First-principles data

Formula	Space group	System	Theory	Result	experiment
KIn2TiCl6	R3	-	DFT-PBEsol	lattice constant a 7.442 Å; lattice constant c 18.02 Å; density 3.051 g/cm³; mean distance to the nearest neighbour 2.599 Å; shortest distance from In to its first shell of neighbours 3.072 Å; longest distance from In to its first shell of neighbours 3.207 Å	-
V2PdSi2	P4/mbm	-0.75% biaxial strain in the (001) plane	DFT-r2SCAN	lattice constant a 6.210 Å; lattice constant c 3.436 Å; density 6.627 g/cm³; mean distance to the nearest neighbour 2.393 Å; shortest distance from Pd to its first shell of neighbours 2.431 Å; longest distance from Pd to its first shell of neighbours 2.431 Å	-
Pd4Se	P-42_1c	-	DFT-PBEsol	lattice constant a 5.218 Å; lattice constant c 5.639 Å; density 10.92 g/cm³; mean distance to the nearest neighbour 2.453 Å	a = 5.234, c = 5.647 Å (tetragonal), density = 10.74 g/cm³ (pycnometry)
MnPt5P	P4/mmm	Ag substituting for Pt (11-fold site), 1 in 20	DFT-r2SCAN	lattice constant a 3.922 Å; lattice constant c 6.935 Å; mean distance from the doped site to its 2 nearest neighbours 2.580 Å; change in volume per atom 0.649 %	-
Ru6NiAl7	R-3	In(Al) center (next to 2 Ni and 6 Ru), on 1 of 14 sublattice sites	DFT-r2SCAN	lattice constant a 11.20 Å; lattice constant c 5.152 Å; mean distance from the doped site to its 8 nearest neighbours 2.630 Å; change in volume per atom 1.903 %	-
AgBiP2S6	P-1	-	HSEsol	lattice constant a 6.359 Å; lattice constant b 7.232 Å; lattice constant c 9.680 Å; cell angle α 93.63 degrees; cell angle β 90.24 degrees; cell angle γ 96.50 degrees	a = 6.383, b = 7.144, c = 9.537 Å (single crystal, 298 K, single-crystal X-ray diffraction, on the paper's own axes)
MgYAgCu	F-43m	-	DFT-r2SCAN	lattice constant a 6.805 Å; density 5.999 g/cm³; mean distance to the nearest neighbour 2.947 Å	-
Fe7Co5PtNi	P4mm	under 10 GPa	DFT-r2SCAN	lattice constant a 2.784 Å; lattice constant c 20.30 Å; density 9.911 g/cm³; mean distance to the nearest neighbour 2.428 Å; shortest distance from Co to its first shell of neighbours 2.401 Å; longest distance from Co to its first shell of neighbours 2.813 Å	-